{"formula": "orthorhombic Au6 La5 Sr1", "sg": "Cmmm", "xc": "PBEsol", "ΘD (elastic) [K]": 157.8}
{"formula": "trigonal zinc monosulfide", "sg": "P3m1", "case": "hydrogen in an interstitial position (Hᵢ), in the growth that favours it most", "xc": "r2SCAN with HSE06 band edges", "ΔHf (EF = E_VBM + Eg/2) [eV]": 2.10}
{"formula": "InGa2Te3", "sg": "C2/m", "case": "Ga vacancy, site 4i at 0.24 0 0.29", "xc": "r2SCAN+rVV10 with HSE06 band edges", "remark": "further charges may be stable", "PL band width W(300 K) for hole capture by the -2 state [eV]": 0.34}
{"formula": "hexagonal Ga1 Ir1 Zr1", "sg": "P-62m", "xc": "r²SCAN", "imaginary part of the dielectric constant due to interband transitions at 0.5 eV": 80, "imaginary part of the dielectric constant due to interband transitions at 0.75 eV": 36, "imaginary part of the dielectric constant due to interband transitions at 1 eV": 19, "imaginary part of the dielectric constant due to interband transitions at 1.25 eV": 12, "imaginary part of the dielectric constant due to interband transitions at 1.5 eV": 8.8, "imaginary part of the dielectric constant due to interband transitions at 2 eV": 17}
{"formula": "Fr3KPo2", "sg": "P-4m2", "xc": "r2SCAN+rVV10", "distance to the convex hull [meV/atom]": 68, "crystal density [g/cm^3]": 5.13, "ΔHf (incl. SOC) [eV atom⁻¹]": -0.966}
{"formula": "ScIn6GaN8", "sg": "Pm", "xc": "HSE12s", "calculated largest gap near EF [eV]": 1.428, "calculated gap between the highest occupied and lowest unoccupied levels [eV]": 1.428}
{"formula": "NiRu4Al5", "sg": "P4/mmm", "xc": "r²SCAN", "imaginary part of the dielectric constant due to interband transitions at 0.5 eV": 64, "imaginary part of the dielectric constant due to interband transitions at 0.75 eV": 30, "imaginary part of the dielectric constant due to interband transitions at 1 eV": 16, "imaginary part of the dielectric constant due to interband transitions at 1.25 eV": 9.9, "imaginary part of the dielectric constant due to interband transitions at 1.5 eV": 6.8, "imaginary part of the dielectric constant due to interband transitions at 2 eV": 6.0}
{"formula": "I-42d AgAlTe2(101) on I41/amd BaCu2O2(101)", "xc": "r2SCAN+rVV10 with HSE06 band edges", "valence band step from BaCu₂O₂ to AgAlTe₂ [eV]": -0.265, "conduction band step from BaCu₂O₂ to AgAlTe₂ [eV]": -0.887}
{"formula": "monoclinic Ge1 Mg1 Se3", "sg": "Pm", "xc": "r2SCAN+rVV10", "shear elastic modulus [GPa]": 19, "modulus of elasticity [GPa]": 48}
{"formula": "Hf₂Ni/GaSb (110) stack", "xc": "r2SCAN with HSE06 band edges", "remark": "this method failed its lab check", "Schottky barrier Φn [eV]": 0.19, "Schottky barrier Φp [eV]": 0.34}
{"formula": "beta-K2SO4-type rubidium zinc bromide", "experimental value": "Rb2ZnBr4 (Pna21): volume = 35.64 Å³/atom (diffraction)", "xc": "r2SCAN+rVV10", "atomic volume [A^3/atom]": 34.2}
{"formula": "orthorhombic Ag1 Au2 Ca1 In3 Y2", "sg": "Amm2", "xc": "r²SCAN", "atomic volume [A^3/atom]": 23.1}
{"formula": "monoclinic Mg2 Na3 O6 Ta1", "sg": "C2/m", "xc": "r2SCAN+SOC", "valence-band spin splitting [meV]": 0.00, "linear spin-splitting coefficient for holes [eV Å]": 0.00, "energy separation of the spin-split conduction bands [meV]": 0.00, "spin-splitting coefficient α for conduction electrons [eV Å]": 0.00}
{"formula": "monoclinic Pa2 Pu1 Rb2 Se6", "sg": "C2/m", "xc": "r2SCAN+rVV10", "5f orbital population per Pu atom (occupied states)": 5.6, "DOS-weighted average of E − EF over occupied Pu 5f states [eV]": -0.76, "4p orbital population per Se atom (occupied states)": 4.6, "DOS-weighted average of E − EF over occupied Se 4p states [eV]": -3.66}
{"formula": "Y6GeS5", "sg": "C2/m", "xc": "r²SCAN", "imaginary part of the dielectric constant due to interband transitions at 0.5 eV": 22, "imaginary part of the dielectric constant due to interband transitions at 0.75 eV": 6.0, "imaginary part of the dielectric constant due to interband transitions at 1 eV": 2.5, "imaginary part of the dielectric constant due to interband transitions at 1.25 eV": 1.4, "imaginary part of the dielectric constant due to interband transitions at 1.5 eV": 1.1, "imaginary part of the dielectric constant due to interband transitions at 2 eV": 1.7}
{"formula": "RbCdPO4", "sg": "P21/m", "case": "at 300 K", "xc": "r²SCAN", "phonon thermal conductivity in the a direction inside one 100 nm grain [W/(m·K)]": 1.1, "b-axis κph within one 100 nm crystallite [W/(m·K)]": 1.3, "lattice contribution to the thermal conductivity along c within one grain of size 100 nm [W/(m·K)]": 0.81}